With DFT-PBEsol, we obtain for B1 TiC (remark: without LO-TO splitting) a highest phonon wavenumber at q = 0 (without LO–TO splitting) of 542 cm-1.
With DFT-PBEsol, we obtain for cubic YSe (space group Fm-3m) (on the lattice of YS) (remark: without LO-TO splitting) a highest phonon wavenumber at q = 0 (without LO–TO splitting) of 265 cm-1.
With MEAM (force field), we obtain for δ-TiN (+0.8% uniaxial strain along [111]) (remark: without LO-TO splitting) a highest phonon wavenumber at q = 0 (without LO–TO splitting) of 542 cm-1.
With DFT (LDA), we obtain for rutile-type IrO2 (remark: without LO-TO splitting) a highest phonon wavenumber at q = 0 (without LO–TO splitting) of 796 cm-1. When it is measured, the highest zone-centre phonon is 752 cm⁻¹ (rutile, A1g, highest of Raman-active modes only, Raman scattering).
Calculations on alpha-Li3Sb with DFT-r2SCAN (remark: without LO-TO splitting) yield a highest phonon wavenumber at q = 0 (without LO–TO splitting) of 426 cm-1.
Calculations on tetragonal PbTiO3 (at 20 GPa) with PET-OMAD-S (machine-learned potential) (remark: without LO-TO splitting) yield a highest phonon wavenumber at q = 0 (without LO–TO splitting) of 600 cm-1. Experimentally, PbTiO3 (tetragonal, P4mm) at ambient pressure has a highest zone-centre phonon of 794 cm⁻¹ (single crystal, A1(LO3) mode, Raman).
With r2SCAN+rVV10, we obtain for orthorhombic LaTeCl (space group Pnma) (remark: without LO-TO splitting) a highest phonon wavenumber at q = 0 (without LO–TO splitting) of 204 cm-1.
Calculations on tetragonal Ca2ZnN2 (space group I4/mmm) (+0.8% biaxial strain in the (001) plane) with DFT-PBEsol (remark: without LO-TO splitting) yield a highest phonon wavenumber at q = 0 (without LO–TO splitting) of 683 cm-1.
Calculations on zinc-blende ZnS (-3% biaxial strain in the (001) plane) with DFT-PBEsol (remark: without LO-TO splitting) yield a highest phonon wavenumber at q = 0 (without LO–TO splitting) of 300 cm-1. When unstrained ZnS (F-43m) is measured, the highest zone-centre phonon is 277 cm⁻¹ (Raman scattering at room temperature).
With DFT-r2SCAN, we obtain for Cs2NaInF6 (space group Fm-3m) (remark: without LO-TO splitting) a highest phonon wavenumber at q = 0 (without LO–TO splitting) of 479 cm-1.
Calculations on tetragonal TaRuCo2 (space group P4/mmm) with DFT-PBE (remark: without LO-TO splitting) yield a highest phonon wavenumber at q = 0 (without LO–TO splitting) of 230 cm-1.
Calculations on rhombohedral KScO2 (space group R-3m) with PET-OMAD-S (machine-learned potential) (remark: without LO-TO splitting) yield a highest phonon wavenumber at q = 0 (without LO–TO splitting) of 514 cm-1.
Calculations on B2 CoAl with DFT-r2SCAN (remark: without LO-TO splitting) yield a highest phonon wavenumber at q = 0 (without LO–TO splitting) of 348 cm-1.
Calculations on OsO2 (space group P42/mnm) with DFT-PBE (remark: without LO-TO splitting) yield a highest phonon wavenumber at q = 0 (without LO–TO splitting) of 690 cm-1. Experiment gives OsO2 (P42/mnm) a highest zone-centre phonon of 725 cm⁻¹ (single crystal, 295 K, Raman).
With DFT-r2SCAN, we obtain for InGaSe2S (space group Cc) (remark: without LO-TO splitting) a highest phonon wavenumber at q = 0 (without LO–TO splitting) of 320 cm-1.
Calculations on CsCl-type RuAl (at 2.5 GPa) with PET-OMAD-S (machine-learned potential) (remark: without LO-TO splitting) yield a highest phonon wavenumber at q = 0 (without LO–TO splitting) of 324 cm-1.
Calculations on La4O4Se3 (space group Amm2) with DFT-r2SCAN (remark: without LO-TO splitting) yield a highest phonon wavenumber at q = 0 (without LO–TO splitting) of 471 cm-1.
With DFT (LDA), we obtain for trigonal PbTa2O6 (space group P-31m) (remark: without LO-TO splitting) a highest phonon wavenumber at q = 0 (without LO–TO splitting) of 767 cm-1.
Calculations on HfZrSiN3 (space group I4mm) with PET-OMAD-S (machine-learned potential) (remark: without LO-TO splitting) yield a highest phonon wavenumber at q = 0 (without LO–TO splitting) of 665 cm-1.
Calculations on Ti2O3(C2O4) (space group P-1) with r2SCAN+rVV10 (remark: without LO-TO splitting) yield a highest phonon wavenumber at q = 0 (without LO–TO splitting) of 1590 cm-1.
Calculations on white tin (Sn) (+2.4% biaxial strain in the (001) plane, other dimensions held) with DFT-r2SCAN (remark: without LO-TO splitting) yield a highest phonon wavenumber at q = 0 (without LO–TO splitting) of 108 cm-1. Experiment gives unstrained Sn (β-Sn, I41/amd) a highest zone-centre phonon of 132.5 cm⁻¹ (Γ5 mode, neutron scattering).
Calculations on α-LiAlO2 (space group R-3m) with DFT-PBEsol (remark: without LO-TO splitting) yield a highest phonon wavenumber at q = 0 (without LO–TO splitting) of 715 cm-1.
Calculations on rhombohedral ordered Cs0.5Rb0.5BF4 (space group R-3m) with DFT-r2SCAN (remark: without LO-TO splitting) yield a highest phonon wavenumber at q = 0 (without LO–TO splitting) of 1109 cm-1.
With DFT-PBEsol, we obtain for 2H-LiNbS2 (-1.5% uniaxial strain along [0001]) (remark: without LO-TO splitting) a highest phonon wavenumber at q = 0 (without LO–TO splitting) of 481 cm-1.